Calculated properties

The (110) face of orthorhombic lutetium borate (LuBO₃) in Cmcm was studied in r2SCAN, where its surface ionization potential (IP) equals 6.44 eV.
Within PBEsol, the (010) face of monoclinic YScO₄ in Cm (film thickness 5.3 Å) is found to have a surface ionization potential (IP) of 4.02 eV.
Within r2SCAN+rVV10, the (001) face of tetragonal Sr₃Sn₂O₅S₂ in I4/mmm is found to have a surface ionization potential (IP) of 6.02 eV.
The (112̄0) face of rhombohedral barium hexafluorogermanate (BaGeF₆) in R3̄m (terminated by 2 F over BaGeF₂, from the bulk band edges) was studied in r2SCAN, where its surface ionization potential (IP) equals 9.56 eV.
The (112̄0) face of trigonal HgGeSe in P3m1 (film thickness 5.9 Å) was studied in r2SCAN, where its surface ionization potential (IP) equals 4.42 eV.
The (213̄1) face of rhombohedral Sc₃AlO₆ in R3̄ was studied in r2SCAN, where its surface ionization potential (IP) equals 6.06 eV.
Within HSE06, the (101) surface of YZnAsO in P4/nmm (ending in As over ZnO, from the bulk band edges) is found to have a surface ionization potential (IP) of 5.05 eV.
The (100) face of pyrite-type zinc disulfide (terminated by S over Zn, from the bulk band edges) was studied in r2SCAN, where its surface ionization potential (IP) equals 5.28 eV.
A freestanding sheet of rhombohedral Bi₂PoSe₂ in R3m (2-layer slab) was studied in TASK (remark: doubtful), where its surface ionization potential (IP) equals 6.19 eV.
Measurements on SrTiO3 (cubic perovskite, Pm-3m) find a surface ionisation energy of 7.5 eV ((001) face, photoelectron spectroscopy). Within HSE06, the (100) face of cubic STO in Pm3̄m (terminated by SrO over TiO₂, from the bulk band edges) is found to have a surface ionization potential (IP) of 4.34 eV.
The (001) surface of Ca2VN3 in C2/c (ending in N over Ca, from the bulk band edges) was studied in r2SCAN, where its surface ionization potential (IP) equals 4.72 eV.
Within HSE06, the (314̄2) face of rhombohedral BOYS (Sr₃Y(BO₃)₃) in R3̄ (terminated by O over O, O and BO, from the bulk band edges) is found to have a surface ionization potential (IP) of 6.53 eV.
Within r2SCAN, the (010) face of monoclinic Cs₄RuO₄ in C2/m (film thickness 6.6 Å) is found to have a surface ionization potential (IP) of 1.13 eV.
Within HSE06, the (0001) face of trigonal CaIr₂P₂ in P3₂21 (terminated by Ir over P, from the bulk band edges) is found to have a surface ionization potential (IP) of 4.68 eV.
Within r2SCAN, the (110) surface of Cs3H2F in I4/mmm (9.2 Å film) is found to have a surface ionization potential (IP) of 3.20 eV.
The (102) surface of Cu2GaAlS4 in I-4 (ending in Cu2GaAlS4 over Cu2GaAlS4, from the bulk band edges) was studied in r2SCAN, where its surface ionization potential (IP) equals 5.46 eV.
Within r2SCAN+rVV10, the (110) surface of Lu2Zr2O7 in C2/m (10.9 Å film) is found to have a surface ionization potential (IP) of 6.79 eV.
The (001) surface of Sr2Si3O8 in P21/c was studied in r2SCAN, where its surface ionization potential (IP) equals 4.95 eV.
The (111) surface of Cs3PuO4(OH)2·3H2O in C2/c (ending in H (out of OH) over O (out of OH), H (out of OH), CsH, H, O (out of OH) and H, from the bulk band edges) was studied in r2SCAN, where its surface ionization potential (IP) equals 4.74 eV.
The (011) face of monoclinic MgH₂Se₂O₈ in P2₁/c (terminated by O (out of HO) over a half-occupied layer of O, Se, H, H (out of HO) and 2 O, from the bulk band edges) was studied in r2SCAN, where its surface ionization potential (IP) equals 9.01 eV.
Within r2SCAN, the (001) surface of TlPb2InSe4 in C2/m is found to have a surface ionization potential (IP) of 4.34 eV.
The (101̄) face of monoclinic yttrium(III) sulfide (Y₂S₃) in C2/m was studied in r2SCAN, where its surface ionization potential (IP) equals 6.16 eV.
The (10-14) surface of CaNiO2 in R-3m was studied in r2SCAN+U, where its surface ionization potential (IP) equals 4.28 eV.
The (100) face of tetragonal double perovskite Sr₂GaSbO₆ (terminated by 2 O over Sr₂GaSbO₂, from the bulk band edges) was studied in HSE06, where its surface ionization potential (IP) equals 7.79 eV.
The (021) surface of BaRuO4F in P-1 (ending in O over O, O, O and BaRuF, from the bulk band edges) was studied in HSE06, where its surface ionization potential (IP) equals 7.54 eV.
The (110) surface of Ba3SrTi4O12 in I4mm (ending in half a plane of O over BaSrTi2O2, from the bulk band edges) was studied in r2SCAN, where its surface ionization potential (IP) equals 6.15 eV.
The (102̄) face of monoclinic Ca₄Ta₂O₉ in P2₁/c (terminated by Ca₂O over O, from the bulk band edges) was studied in HSE06, where its surface ionization potential (IP) equals 5.93 eV.
The (20-1) surface of Cu10Hg3Zn2Sn5S20 in C2 (ending in Cu over S, Sn and CuS2, from the bulk band edges) was studied in r2SCAN, where its surface ionization potential (IP) equals 5.35 eV.
The (110) face of tetragonal BaSr₃Ti₄O₁₂ in I4mm (terminated by a half-occupied layer of O over Sr₂Ti₂O₂, from the bulk band edges) was studied in HSE06, where its surface ionization potential (IP) equals 7.09 eV.
In the lab, TlI (Cmcm) shows a surface ionisation energy of 5.6 eV (p-type). The (001) surface of TlI in Cmcm (ending in TlI over TlI, from the bulk band edges) was studied in HSE06, where its surface ionization potential (IP) equals 5.75 eV.
Within r2SCAN, the (010) surface of RbCu2VSeS3 in Ama2 is found to have a surface ionization potential (IP) of 4.11 eV.
Within r2SCAN, the (001) face of monoclinic LiAl(SeO₄)₂ in C2 is found to have a surface ionization potential (IP) of 7.74 eV.